Calculated properties

Within optB88-vdW, tetragonal Al1 B1 N2 (space group P-4m2) ((110) plane strained biaxially by +1%) is found to have an average volume per atom of 8.3 Å3/atom. orthorhombic Co1 La1 Mn1 (space group Imma) ((001) plane strained biaxially by -1.5%) was studied in PBE, where its average volume per atom equals 17.1 Å3/atom. Within r2SCAN, monoclinic Li1 Lu1 O2 (space group P2_1/c) is found to have an average volume per atom of 10.5 Å3/atom. tetragonal Al5 Mo1 Ta1 Ti1 (space group P4/mmm) was studied in r2SCAN+SOC, where its average volume per atom equals 15.7 Å3/atom. Within PBEsol, zinc-blende aluminum monophosphide (space group F-43m) ((001) plane strained biaxially by -1.5%) is found to have an average volume per atom of 20.1 Å3/atom. Within r2SCAN+rVV10, Sr2CuO2I (space group R-3m) is found to have an average volume per atom of 23.6 Å3/atom. tetragonal Hg2 In1 Li2 (space group P4/mbm) was studied in r2SCAN, where its average volume per atom equals 20.0 Å3/atom. Within r2SCAN, LiPd2Be (space group Fm-3m) is found to have an average volume per atom of 11.7 Å3/atom. Measurements on Li1 O5 V2 (Cmcm) find a volume of 12.53 Å³/atom (diffraction). orthorhombic Li1 O5 V2 (space group Cmc2_1) was studied in r2SCAN+U, where its average volume per atom equals 12.5 Å3/atom. trigonal Be1 Cd1 Te3 Zn1 (space group P3m1) was studied in PET-OMAD-S (machine-learned potential), where its average volume per atom equals 28.0 Å3/atom. Fe2CoIr (space group Fm-3m) was studied in r2SCAN+rVV10, where its average volume per atom equals 12.6 Å3/atom. When La2 O5 Pd2 (P42/m) is measured, the volume is 14.05 Å³/atom (diffraction). tetragonal La2 O5 Pd2 (space group P4_2/m) was studied in r2SCAN, where its average volume per atom equals 14.1 Å3/atom. When Na2HgO2 (I4/mmm) at ambient pressure is measured, the volume is 15.58 Å³/atom (diffraction). Na2HgO2 (space group I4/mmm) (at 7.5 GPa) was studied in PET-OMAD-S (machine-learned potential), where its average volume per atom equals 13.6 Å3/atom. In the lab, NbN (P63/mmc) shows a volume of 10.55 Å³/atom (diffraction). Within SCAN, δ′-niobium(III) nitride is found to have an average volume per atom of 10.9 Å3/atom. Within r2SCAN+rVV10, tetragonal Ru1 Sb1 Tc1 Ti1 (space group P4_2/mmc) is found to have an average volume per atom of 15.3 Å3/atom. In experiments on B4 Ta3 (Immm), the volume is 10.30 Å³/atom (diffraction). Within PBE, orthorhombic B4 Ta3 (space group Immm) is found to have an average volume per atom of 10.4 Å3/atom.